Calculated properties

* cubic Ba2MnO6Ti [#225]: r²SCAN+U shear modulus 119 GPa, Young's modulus 291 GPa
* rhombohedral Co3Lu [#166]: r²SCAN+D4 volume 13.9 Å³ per atom
* monoclinic GaNbO4 [#12], point defect Mg_Ga, optimal growth conditions for forming the defect: r²SCAN with HSE06 band edges formation energy with Fermi level in mid gap 0.73 eV
* tetragonal FeNi2Pt [#123]: r²SCAN log moment slope with log volume 0.41, hydrostatic bulk modulus 220 GPa
* orthorhombic La2N3Rh(011) surface [#71], half a layer of N termination above Rh: r²SCAN work function 4.30 eV
* V2RhIr3 [Cmmm], 193Ir Mössbauer spectrum: r²SCAN mean isomer shift against Ir metal 1.01 mm/s
* B19 VPt [Pmma]: PET-OMAD-S (machine-learned potential) volume 13.8 Å³ per atom [expt.: VPt (P4/mmm): volume = 14.08 Å³/atom (diffraction)]
* melt-quenched amorphous TaNbAl (atomic ratio Ta:Nb:Al = 59:23:18): r²SCAN (remark: a learned potential made the glass; some cells are partly ordered) harmonic heat capacity (500 K) 0.183 J/(g K), harmonic heat capacity (600 K) 0.185 J/(g K)
* hexagonal InS2Sc [#194], (0001) biaxial strain, ε∥ = -4.5%, ε⊥ = 0: N12 lowest optical phonon at the zone centre (negative if imaginary) 31.39 cm⁻¹
* InGaSn2 [P4/mmm]: r²SCAN energy of formation 0.18 eV per atom
* hexagonal CaCu3Pd2 [#191]: r²SCAN electrons per atom (filled shells, Pd 4d) 9.6, band centre from the Fermi level (filled shells, Pd 4d) -2.82 eV, electrons per atom (filled shells, Cu 3d) 9.8, band centre from the Fermi level (filled shells, Cu 3d) -2.62 eV
* orthorhombic IrSi(101)/wurtz-stannite Cu2CdSiSe4(010): r²SCAN+rVV10 shortest distance across 2.42 Å
* orthorhombic CuMnNiS4 [#74]: r²SCAN log moment slope with log volume 1.33, hydrostatic bulk modulus 95.7 GPa
* tetragonal Al3CuP2Se2 [#115], point defect V_Se: r²SCAN with HSE06 band edges transition level above valence band (+2/0) 0.16 eV, transition level below conduction band (+2/0) 1.74 eV, transition level above valence band (0/-1) 1.14 eV, transition level below conduction band (0/-1) 0.77 eV, transition level above valence band (-1/-2) 1.83 eV, transition level below conduction band (-1/-2) 0.08 eV
* orthorhombic CoCuSc [#74]: r²SCAN permittivity at 633 nm (ε1) -2.8, permittivity at 633 nm (ε2) 23
* tetragonal ordered Sr0.75Ca0.25Se [#123], hole transport: HSE06 with spin–orbit coupling Seebeck coefficient at 600 K (doping 1e+18 per cm³) 585 μV/K, Seebeck coefficient at 600 K (doping 1e+19 per cm³) 388 μV/K, Seebeck coefficient at 600 K (doping 1e+20 per cm³) 199 μV/K, Seebeck coefficient at 600 K (doping 1e+21 per cm³) 68 μV/K